Calculated properties

r²SCAN run on tetragonal ZnAl2GeAs4 in I-42m, No. 121 finished: volume = 22.7 Å³ per atom
HSE06 run on hexagonal Ca2SrI6 in P-62m, No. 189 finished: volume = 36.6 Å³ per atom
rSCAN run on zircon-type ScVO4 finished: volume = 11.7 Å³ per atom [experimental value: volume 11.72 Å³/atom (diffraction)]
r2SCAN+rVV10 run on orthorhombic PbCd4Te5 in Imm2, No. 44 finished: volume = 36.8 Å³ per atom
r²SCAN run on orthorhombic MgZnAl6 in Amm2, No. 38 finished: volume = 16.5 Å³ per atom
LDA run on rock-salt LaP finished: volume = 26.2 Å³ per atom [experimental value: volume 27.34 Å³/atom (diffraction)]
r²SCAN run on hexagonal MoCo5 in P-62m, No. 189 finished: volume = 11.3 Å³ per atom
PET-OMAD-S+D3(BJ) (machine-learned potential) run on tetragonal PtZnC4N4 in P42/mcm, No. 132 finished: volume = 18.6 Å³ per atom
r²SCAN run on Ca6ZnIn5 in Cmmm finished: volume = 27.7 Å³ per atom
EAM (force field) run on tetragonal Ti3Fe2Pd in P4/mmm, No. 123 finished: volume = 14.9 Å³ per atom
r2SCAN+rVV10 run on trigonal Cs3U2NpSe9 in P-3m1, No. 164 finished: volume = 32.8 Å³ per atom
r²SCAN run on monoclinic Ga5BN5P in Cm, No. 8 finished: volume = 11.7 Å³ per atom
rVV10 run on tetragonal MnFe2PdCo2 in P4mm, No. 99 finished: volume = 12.7 Å³ per atom
MS-PBEl run on CaPdGa2Si in C2 finished: volume = 18.4 Å³ per atom
MACE-MPA-0 (machine-learned potential) run on tetragonal TiCo3Al2 in P4/mmm, No. 123 finished: volume = 12.2 Å³ per atom
r2SCAN+rVV10 run on rhombohedral SrZn3Sb3 in R-3, No. 148 finished: volume = 27.5 Å³ per atom